Computed values

| crystal | symmetry | case | method | remark | result | experiment |
|---|---|---|---|---|---|---|
| KCuCO3 | P21/m, monoclinic | - | r²SCAN+rVV10 | - | mass density 3.36 g/cm³; signed distance to the hull of all other phases (positive above) 20 meV per atom; energy of cohesion 5.04 eV per atom | - |
| HgF2 | Fm-3m | -1.6% uniaxial strain along [111] | DFT (PBEsol) | without LO-TO splitting | highest optical phonon frequency at Γ 240 1/cm | - |
| Li2MgS2 | P-3m1, trigonal | - | r²SCAN+rVV10 | - | mass density 2.14 g/cm³; signed distance to the hull of all other phases (positive above) 26 meV per atom; energy of cohesion 3.80 eV per atom | - |
| CaMn2Bi2 | P-3m1, trigonal | - | r²SCAN+rVV10 | - | effective mass of electrons 0.95 m_e | - |
| HfZrN2 | P-6m2 | - | PET-OMAD-S (machine-learned potential) | - | bulk modulus K 236 GPa | - |
| zinc-blende boron monoarsenide | - | (001) biaxial strain, ε = +1.5% | DFT (r2SCAN) | - | effective mass of electrons 0.29 m_e | - |
| Ag3I2Cl | R3m, rhombohedral | - | r²SCAN+D4 | - | volume per atom 28.2 Å³ per atom | - |
| Li2SnO2 | C2/c, monoclinic | - | r²SCAN+rVV10 | - | heat of formation -1.83 eV per atom | - |
| YNi2 | Fd-3m | - | DFT (PBEsol) | - | a 7.066 Å; mass density 7.768 g/cm³; average nearest-neighbor distance 2.642 Å | a = 7.188 Å (MgCu2 type (C15)) |
| L12 PtCu3 | - | under an applied pressure of 9 GPa | PET-OMAD-S (machine-learned potential) | - | volume per atom 11.8 Å³ per atom | - |
| TaWSi | P3m1, trigonal | - | DFT (PBEsol) | - | volume per atom 16.2 Å³ per atom | - |
| CdNiCrO4 | Imma, orthorhombic | - | r²SCAN+U | - | magnetic moment per atom 0.57 μB per atom | - |
| defect chalcopyrite CdGa2Se4 | I-4 | - | DFT (PBEsol) | - | effective mass of electrons 0.13 m_e | electron mass 0.14 m_e (single crystal, 13 K, analysis of measured exciton spectra) |
| delafossite YCuO2 | R-3m | - | hybrid DFT (HSE06) | - | calculated band gap 3.92 eV | YCuO2 (phase not stated): optical gap 3.5 eV |
| HfO2: monoclinic HfO2 with 1 C, 1 N and 1 H added, and 1 O removed, structure 5b4c51 | - | - | PBEsol | - | energy change from the start 0.44 eV | - |
| LiYbH3 | Pm-3m | - | DFT (PBE) | - | mass density 6.61 g/cm³; signed distance to the hull of all other phases (positive above) 50 meV per atom; energy of cohesion 2.48 eV per atom; DOS at the Fermi level 0.18 per eV per atom | - |
| Ni4Sn3Sb3As6 | R3, rhombohedral | nonmagnetic calculation | DFT (r2SCAN) | - | mass density 7.03 g/cm³; energy of cohesion 3.50 eV per atom; DOS at the Fermi level 0.36 per eV per atom | - |
| gallium mononitride | - | - | r²SCAN+rVV10 | - | calculated minimum vertical gap between the valence and conduction bands 2.36 eV | band gap 3.4 eV (wurtzite, at Γ) |
| LiCdBS3 | P-6 | - | DFT (r2SCAN) | - | volume per atom 19.9 Å³ per atom | - |
| zinc monoselenide | - | - | PBEsol+D3(BJ) | - | effective mass of electrons 0.08 m_e | electron mass 0.16 m_e (298 K, density-of-states) |
| titanium orthosilicate | Cmmm, orthorhombic | - | DFT (LDA) | doubtful | static dielectric constant ε0 64.5 | Ti0.5Si0.5O2 (alloy): static permittivity 23 (sol-gel film calcined at 600 C, 0.5 kHz to 13 MHz, approximate) |
| boron nitride | F-43m, cubic | (001) biaxial strain, ε = -0.5% | DFT (PBEsol) | - | calculated band gap 4.23 eV | unstrained BN (zincblende, F-43m): band gap 6.4 eV (300 K) |
| Sr5Ag6Te2 | P-3m1, trigonal | - | r²SCAN+rVV10 | - | maximum plasma frequency over all directions 4.58 eV; plasma frequency spread Δωp (max − min) 4.06 eV | - |
| Pb2AlTaO6 | Fm-3m, cubic | - | DFT (r2SCAN) | - | heat of formation -2.43 eV per atom | - |
| LiAsO3 | R-3c | - | DFT (PBE) | doubtful | mh* (harmonic average over directions) 1.452 m_e | - |
| CaTi2O4 | Cmcm, orthorhombic | - | r²SCAN+U+rVV10 | - | mass density 4.32 g/cm³; signed distance to the hull of all other phases (positive above) -65 meV per atom | - |
| NaBa2ReO6 | Fm-3m, cubic | - | hybrid DFT (HSE06) | - | calculated minimum vertical gap between the valence and conduction bands 3.35 eV | - |
| Sc2Hf2Ru7As6 | Fmmm, orthorhombic | - | DFT (r2SCAN) | - | largest atomic magnetic moment 0.21 Bohr magnetons; net magnetization 0.07 T; magnitude of the spin polarisation P at the Fermi energy 19 %; magnetic energy difference ΔE = E_other − EFM (lowest-energy other order) 4.5 meV per magnetic atom | - |
| GdAl2C | R-3m, rhombohedral | - | DFT (r2SCAN) | - | magnetic moment per atom 0.00 μB per atom | - |
| SrCdBiH | P63mc, hexagonal | element: Sr | PET-OMAD, harmonic, on a structure that the potential relaxed and DFT didn't | - | lowest zone-center optical phonon frequency (MLIP, imaginary shown as negative) 38 1/cm; ML-potential frequency of the top Gamma-point phonon excluding the LO shift 1220 1/cm; lowest cell-doubling zone-boundary phonon frequency (MLIP, imaginary modes shown as negative) 26 1/cm; wavenumber of the largest imaginary mode from a machine-learned force field (written as negative, 0 if absent) 0 1/cm; highest phonon frequency from a machine-learned interatomic potential 1220 1/cm; average vibrational frequency calculated with a machine-learned force field 241 1/cm | - |
| K2Cd(SeO3)2 | R-3m, rhombohedral | - | DFT (r2SCAN) | - | calculated Kane parameter Ep for the transition across the lowest direct bandgap 0.40 eV | - |
| TaW2SbS6 | C2/m | no spin | optB86b-vdW | - | heat of formation -0.85 eV per atom | - |